Computed values

Cs3Zr4Se8 (R3m) by PBEsol → ratio of the middle to the lowest plasma frequency 12.3
zinc-blende LiBr by PBEsol → Poisson's ratio (Hill average) 0.367, longitudinal speed of sound in a polycrystal 3.151 km/s, transverse speed of sound in a polycrystal 1.446 km/s, elastic Debye temperature 167.1 K; vs experiment: LiBr (Fm-3m): Poisson's ratio 0.256 (298 K, isotropic value quoted from compiled elastic data), longitudinal speed of sound 3.62 km/s (at 298 K); LiBr (NaCl structure, Fm-3m): Debye temperature 249 K (298 K, from elastic constants, from room-temperature elastic constants); LiBr (rock salt, Fm-3m): transverse speed of sound 2.059 km/s (300 K, Hill average of single-crystal elastic constants, ultrasonic pulse)
antifluorite Mg2Si, (110)-plane biaxial strain: -1% by HSE06 → calculated smallest direct gap 2.632 eV; vs experiment: unstrained Mg2Si (Fm-3m): smallest direct gap 2.17 eV
half-Heusler TiNiGe, external pressure of 12 GPa by PBEsol → mean electron mass 0.83 m_e
In4Sb3As (P-43m) by PET-OMAD-S (machine-learned potential) → energy of formation -0.09 eV/atom
SiO2 (110) surface (C2221), t_film = 4.4 Å by HSE06@PBE → surface electron affinity 2.26 eV; vs experiment: SiO2 (amorphous): surface electron affinity 0.9 eV (300 K, approximate)
LiSeH (P41) by r2SCAN+rVV10 → net moment 0.00 μB/atom
CsCd4As3 (P4/mmm) by r2SCAN → volume 28.2 Å³/atom; vs experiment: volume 27.29 Å³/atom (200 K, diffraction)
YIrGe (Pnma) by r2SCAN → calculated band gap 0.00 eV
NaLiTiO3 (C2) by HSE06 → calculated least direct gap 5.08 eV, density 3.50 g/cm³
cubic BN, external pressure of 2 GPa by RPBE → mean electron mass 0.39 m_e
Hf2ClF7 (Pm) by r2SCAN, of the electrons alone, at long wavelengths → birefringence 0.105, refractive index 1.571
CrTiF6 (R-3) by r2SCAN+rVV10 → density 3.72 g/cm³, energy above competing phases -5 meV/atom, cohesive energy 5.15 eV/atom
Pb7Th3Si6O25 (P3), start: r²SCAN by GW (G0W0 from r2SCAN) → calculated band gap 4.52 eV
LiFeSe2 (Pna21) by HSE06 → energy of formation -0.85 eV/atom
rock-salt SrO, (001)-plane biaxial strain: +0.75% by GW (G0W0 from PBE) → calculated band gap 4.88 eV; vs experiment: unstrained SrO (Fm-3m): band gap 5.8 eV
Y2PtAg (Fm-3m) by r2SCAN → share of sunlight that a flat surface absorbs 38 %, plasmonic quality −ε1/ε2 at 633 nm 1.09, reflectance at 633 nm 58 %, transmittance of daylight through a film 10 nm thick 62 %
LaAuGe (P63mc), (0001)-plane biaxial strain: -0.75% by PBEsol → volume 22.9 Å³/atom; vs experiment: unstrained LaAuGe (P63mc): volume 23.45 Å³/atom (diffraction)
zinc-blende AlAs (F-43m), -1% uniaxial strain along [001] by GFN1-xTB (tight binding) → energy relative to the unstrained cell 0.308 meV/atom, uniaxial stress, positive in tension -0.449 GPa
TiTaN (P3m1) by PBEsol → density 10.68 g/cm³, mean distance to the nearest neighbour 2.107 Å, lattice constant a 3.015 Å, lattice constant c 4.797 Å, mean distance from the Ta site to its 3 nearest neighbours 2.158 Å
CdHgTe2 (R3m) by B3PW91 → calculated band gap 0.53 eV
NbTaC2 (P4/nmm) by r2SCAN → lowest optical phonon at the zone centre (negative if imaginary) 126.9 cm⁻¹
AgI3 (C2) by r2SCAN with spin-orbit coupling → spin splitting at the valence edge in r2SCAN 227 meV, spin splitting at the conduction edge in r2SCAN 35 meV, valley splitting of the valence edge in r2SCAN 227 meV
MAX-phase Ti2CGa by PBEsol → resistivity from phonons at 300 K (in the basal plane) 9.998 μΩ cm, resistivity from phonons at 300 K (along c) 46.33 μΩ cm, electron-phonon coupling constant λ 0.175, electrons' mean free path at 300 K 12.56 nm